Computed values

formula; symmetry; theory; remark; result; measured
Li₃TbEr₂Se₆; C2/m; DFT-r2SCAN; 4f levels left out; calculated E_g^dir 2.56 eV; -
RbPbI₂F; P4/mmm; DFT-HSE06; -; "calculated E_g^dir 2.12 eV; calculated E_gap with SO coupling 1.05 eV; calculated lowest direct bandgap including spin-orbit interaction 1.05 eV"; -
CaSn₂F₆; C2/c; DFT-HSE06; -; "calculated E_g^dir 4.56 eV; calculated E_gap with SO coupling 4.48 eV; calculated lowest direct bandgap including spin-orbit interaction 4.55 eV"; -
Ga2Al2GeO8; C2/m; DFT-HSE06; -; "calculated E_g^dir 5.03 eV; calculated E_gap with SO coupling 4.97 eV; density ρ 4.91 g/cm³; decomposition energy (negative if stable) 1 meV per atom"; -
FeGeO₃; C2/c; DFT-HSE06; -; calculated E_g^dir 1.93 eV; -
Mg₅Ga₆O₁₄; P1̄; DFT-r2SCAN; -; calculated E_g^dir 3.68 eV; -
KNaTeBr₆; P312; DFT-HSE06; -; "calculated E_g^dir 3.23 eV; calculated E_gap with SO coupling 2.83 eV; calculated lowest direct bandgap including spin-orbit interaction 2.87 eV"; -
chalcopyrite BeSiP₂; -; DFT-HSE06; -; calculated E_g^dir 1.87 eV; -
NiTiTeO₆; P3̄1c; r2SCAN+U; -; "calculated E_g^dir 3.08 eV; calculated E_gap with SO coupling 2.81 eV"; -
C₁₂H₈FN₂O₂V; P1̄; DFT-HSE06; -; "calculated E_g^dir 3.56 eV; calculated E_gap with SO coupling 3.46 eV"; -
CdGeTe₂; Pnma; DFT-HSE06; -; "calculated E_g^dir 1.93 eV; calculated E_gap with SO coupling 1.67 eV"; -
La₅Nb₂O₁₂; C2/m; DFT-HSE06; -; calculated E_g^dir 1.87 eV; -
TlGaCl₄; Pnma; DFT-HSE06; -; calculated E_g^dir 5.48 eV; -
Tl₂MgCdBr₆; R3̄; DFT-HSE06; -; "calculated E_g^dir 3.63 eV; calculated E_gap with SO coupling 3.22 eV; calculated lowest direct bandgap including spin-orbit interaction 3.54 eV"; -
Bi₂O₂(SeO₄); Ccce; DFT-HSE06; -; "calculated E_g^dir 3.55 eV; calculated E_gap with SO coupling 3.00 eV; calculated lowest direct bandgap including spin-orbit interaction 3.02 eV"; -
Na₂Sn₅Br₁₂; C2/m; r2SCAN+rVV10; -; "calculated E_g^dir 2.05 eV; calculated E_gap with SO coupling 1.89 eV"; -
Mg4ZrN4; P-1; DFT-HSE06; -; "calculated E_g^dir 2.54 eV; calculated E_gap with SO coupling 2.41 eV"; -
TlSbTe₂; R3̄m; DFT-HSE06; -; "calculated E_g^dir 0.32 eV; calculated E_gap with SO coupling 0.00 eV"; -
K2Ti2O5; C2/m; DFT-HSE06; -; "calculated E_g^dir 5.19 eV; density ρ 2.99 g/cm³; decomposition energy (negative if stable) -15 meV per atom"; -
P-phase NaNbO₃; Pbcm; revPBE; -; calculated E_g^dir 2.52 eV; smallest direct gap = 4.45 eV (295 K, spectroscopic ellipsometry)
KNaCuBr₄; P1̄; DFT-HSE06; -; calculated E_g^dir 1.86 eV; -
Cu₃FeGaRh₃O₉; P3m1; DFT-HSE06; -; "calculated E_g^dir 1.72 eV; density ρ 6.61 g/cm³; decomposition energy (negative if stable) 40 meV per atom"; -
C₁₅H₂₄CrN₃; R3; DFT-HSE06; -; calculated E_g^dir 5.20 eV; -
Mg₂GeO₄; P3̄m1; DFT-HSE06; -; calculated E_g^dir 5.43 eV; Mg2GeO4 (spinel, Fd-3m): optical gap = 5.1 eV (film, spectroscopic ellipsometry)